According to GGA-PBEsol, MnNaCs$_{2}$H$_{6}$ (No. 164) (-3% (0001) biaxial strain) has a volume of 17 Å3/atom. At the SevenNet-l3i5 (machine-learned potential) level, Co$_{2}$Ta (No. 227) (uniaxial strain ε = -1.5% along [111]) shows a volume of 13 Å3/atom. In the lab, unstrained Co2Ta (Fd-3m) shows a volume of 12.59 Å³/atom (diffraction). At the PET-OMat-S (machine-learned potential) level, PtCo$_{4}$Ti$_{5}$ (No. 123) shows a volume of 14 Å3/atom. At the PBEsol+D3(BJ) level, CsCl-type barium sulfide shows a volume of 26 Å3/atom. When BaS (Fm-3m) is measured, the volume is 32.58 Å³/atom (diffraction). At the r²SCAN level, ZnTlAsO$_{4}$ (No. 4) shows a volume of 16 Å3/atom. According to r²SCAN, PbBi2NpO8 (Cmmm) has a volume of 16 Å3/atom. According to r2SCAN+U+rVV10, dittmarite-type NH$_{4}$CoPO$_{4}$·H$_{2}$O has a volume of 8 Å3/atom. When it is measured, the volume is 8.44 Å³/atom (293 K, diffraction). At the r²SCAN level, InIr$_{3}$Sc$_{2}$ (No. 164) shows a volume of 17 Å3/atom. At the r²SCAN level, In$_{2}$ZnAg$_{2}$S$_{5}$ (No. 20) shows a volume of 24 Å3/atom. According to r²SCAN, Sc2B2O (R-3m) has a volume of 10 Å3/atom. At the HSE level, Al$_{4}$OsRu (No. 22) shows a volume of 14 Å3/atom. According to HSE, MoNaO$_{2}$ (No. 12) has a volume of 11 Å3/atom. According to r²SCAN, NpRhLi$_{2}$O$_{6}$ (No. 14) has a volume of 11 Å3/atom. According to r²SCAN, Ag$_{2}$La$_{2}$Mg$_{2}$Si$_{3}$Ge (No. 5) has a volume of 21 Å3/atom. At the r2SCAN+rVV10 level, Sc$_{2}$IBr$_{2}$ (No. 12) shows a volume of 30 Å3/atom. According to r2SCAN+rVV10, C$_{24}$H$_{32}$N$_{8}$O$_{6}$S$_{2}$ (No. 2) has a volume of 9 Å3/atom. According to r²SCAN, Cu$_{2}$MgLi$_{3}$Si$_{2}$ (No. 115) has a volume of 13 Å3/atom. According to PET-OMat-S (machine-learned potential), Al$_{4}$NSb$_{3}$ (No. 38) (at 4 gigapascals) has a volume of 21 Å3/atom. At the r²SCAN level, wolframite-type nickel molybdate (No. 13) (-3% (001) biaxial strain) shows a volume of 10 Å3/atom. According to PET-OMAD-S (machine-learned potential), SrRu2O6 (P-31m) has a volume of 13 Å3/atom. According to GGA-PBEsol, Al$_{2}$NiRh (No. 225) has a volume of 13 Å3/atom. At the GGA-PBEsol level, Ta$_{4}$Ti$_{2}$ZrHfGe$_{4}$ (No. 38) shows a volume of 17 Å3/atom. According to r²SCAN, tetragonal CaTiO3 (I4/mcm) has a volume of 11 Å3/atom. As measured, CaTiO3 (I4/mcm) has a volume of 11.76 Å³/atom (298 K, diffraction). According to GGA-PBEsol, Ti3Sn2N5 (C2/m) has a volume of 12 Å3/atom. At the r2SCAN+rVV10 level, InZnTlI$_{4}$ (No. 11) shows a volume of 38 Å3/atom. At the r2SCAN+rVV10 level, Sn$_{2}$Pb$_{3}$SeTe$_{4}$ (No. 107) (uniaxial strain ε = -1.2% along [100]) shows a volume of 32 Å3/atom. According to r2SCAN+U, SrUB$_{2}$O$_{6}$ (No. 148) has a volume of 13 Å3/atom. At the LDA level, Ga$_{3}$Ta (No. 139) shows a volume of 15 Å3/atom. In the lab, it shows a volume of 16.05 Å³/atom (diffraction). At the r²SCAN level, Zn$_{9}$IrRh$_{2}$ (No. 2) shows a volume of 14 Å3/atom. At the vdW-DF3-opt2 level, BeBr2 (Ibam) shows a volume of 26 Å3/atom. In experiments on it, the volume is 26.77 Å³/atom (diffraction). At the PET-OMat-S (machine-learned potential) level, Ga$_{4}$PtIr$_{3}$ (No. 123) shows a volume of 15 Å3/atom. At the SevenNet-l3i5 (machine-learned potential) level, Ga$_{2}$Y$_{2}$Sc$_{3}$N$_{7}$ (No. 160) shows a volume of 12 Å3/atom.